[PBEsol] tetragonal Rb2SeCl4IBr in I4mm, No. 107, +1.5% shear strain between [100] and [001]: mean clamped-ion dielectric constant = 4.301, directionally averaged long-wavelength refractive index = 2.074
[r²SCAN+U] Ce2O3 in P-3m1, at 300 K: cutoff frequency for 50% of the phonon heat transport in 100 nm grains = 88 cm⁻¹, cutoff frequency for 90% of the phonon heat transport in 100 nm grains = 312 cm⁻¹
[r²SCAN+rVV10] tetragonal KCeSe4 in P4/nbm, No. 125: m_h* (ab plane) = 20 m0
[r²SCAN+rVV10] orthorhombic Cr2SeSBr2 in Pmm2, No. 25: magnetisation μ_0M = 0.51 T
[r²SCAN] rhombohedral BaSrCa2Au4 in R-3m, No. 166: wavelength of the reflectance dip = 490 nm, reflectivity at the dip = 25 %
[PBEsol] monoclinic SrAgO2 in C2/m, No. 12, +2.4% uniaxial strain along [001], other dimensions held: minimum optical phonon frequency ω_min at the Γ point (imaginary modes negative) = 66.85 cm⁻¹
[r²SCAN+D4] ZrTe3 in P21/m: layer exfoliation energy = 18.7 meV/Å^2, exfoliation energy E_exf (dispersion term omitted) = 7 meV/Å^2
[r²SCAN] cubic Ni2GaO4(100) in Fd-3m, No. 227, top layer Ga, then Ni2O4 and, on the other side, top layer Ni2O4, then Ga: avg. surface energy γ_s = 1.32 J m-2, azimuthally averaged mean surface stress (tensile > 0) = -0.4 N/m
[HSE06] monoclinic Ga2PAs in P2_1/m, No. 11: calculated VBM–CBM gap = 1.11 eV; vs lab value: Ga2PAs (alloy, F-43m): band gap = 2.0 eV (300 K)
[HSE06] trigonal IrAgCuAl5 in P3m1, No. 156: DOS near E_F (about ±0.2 eV) = 0.236 states/eV per atom
[r²SCAN] ScCoSn3 in Cmmm: volume = 22.1 Å^3/atom
[r²SCAN] tetragonal Sc5PtCu2 in I4/mcm, No. 140: unscreened Drude plasma frequency ħω_p = 2.18 eV, lowest bare plasma energy over all polarisations = 1.50 eV, lowest volume plasmon energy E_p = 12.74 eV, plasmonic figure of merit −ε′/ε″ at 633 nm = 0.30, opaque-surface solar absorptance α_sol = 43 %, visible light transmittance of a 10 nm film = 36 %
[HSEsol] cubic perovskite KMnF3: C33 = 132 GPa, C44 = 25.4 GPa, C66 = 25.4 GPa; vs lab value: C44 = 27.27 GPa (perovskite, 293 K, sound velocity)
[r²SCAN] Ta3Nb5 in P4/mmm (remark: metallic, and in good metals electrons carry most of the heat): Wiedemann–Franz estimate of κ_e at room temperature = 35 W m-1 K-1, bulk modulus divided by modulus of rigidity = 4.47, v_l = 4.54 km s⁻¹, transverse sound velocity = 1.88 km s⁻¹, mean sound speed = 2.13 km s⁻¹, Debye characteristic temperature = 242 K, glass limit of κ_lat = 0.67 W m-1 K-1
[r²SCAN] monoclinic BaSrMgSi2O7 in P2_1, No. 4: u_rms(O) along a at 298 K = 0.088 Å, rms vibrational amplitude of O in the b direction at 298 K = 0.098 Å, rms thermal displacement of O atoms parallel to c at 298 K = 0.096 Å
[r²SCAN] monoclinic Nd2Ni5B4 in C2/m, No. 12 (remark: metallic, and in good metals electrons carry most of the heat): bulk modulus divided by modulus of rigidity = 2.09, v_l = 5.80 km s⁻¹, transverse sound velocity = 3.14 km s⁻¹, mean sound speed = 3.50 km s⁻¹, Debye characteristic temperature = 451 K, glass limit of κ_lat = 1.3 W m-1 K-1